Computed values

| Compound | Space group | System | Functional | Electron-phonon resistivity at 300 K [μΩ·cm] | lab value |
|---|---|---|---|---|---|
| Y2Ir2Cu | Immm | - | DFT-r2SCAN | 34.0 | - |
| trigonal TaTiVN$_{3}$ (tantalum titanium vanadium nitride) | P3, no. 143 | - | DFT-r2SCAN | 36.5 | - |
| TaNb2HfN4 | Pmm2 | - | DFT-PBEsol | 26.3 | - |
| cubic Laves phase HfW$_{2}$ | - | - | PBEsol + SOC | 11.0 | - |
| cubic intermetallic Ag$_{3}$Ga | Pm$\bar{3}$m, no. 221 | - | DFT-r2SCAN | 9.0 | - |
| hexagonal SrCu$_{2}$Si (strontium copper silicide) | P6$_{3}$/mmc, no. 194 | lattice parameters set to CaCu$_{2}$Si values | DFT-PBEsol | 12.7 | - |
| tetragonal intermetallic LaZnGa$_{2}$Al$_{4}$ | P4/mmm, no. 123 | - | DFT-PBEsol | 18.4 | - |
| kotulskite (PdTe) | - | - | DFT-r2SCAN | 29.3 | resistivity 61.7 μΩ cm (NiAs-type hexagonal, single crystal, 300 K, four-probe resistivity) |
| In2GaTe2Se | P-3m1 | +1.5% biaxial strain in the (11-20) plane | DFT-PBEsol | 27.3 | - |
| tetragonal intermetallic ScAg$_{2}$In$_{4}$ | P4/mmm, no. 123 | - | DFT-r2SCAN | 16.9 | - |
| Mg4PdAg2 | R-3m | - | DFT-PBEsol | 6.8 | - |
| Y3GaSi3 | Imm2 | - | DFT-r2SCAN | 32.0 | - |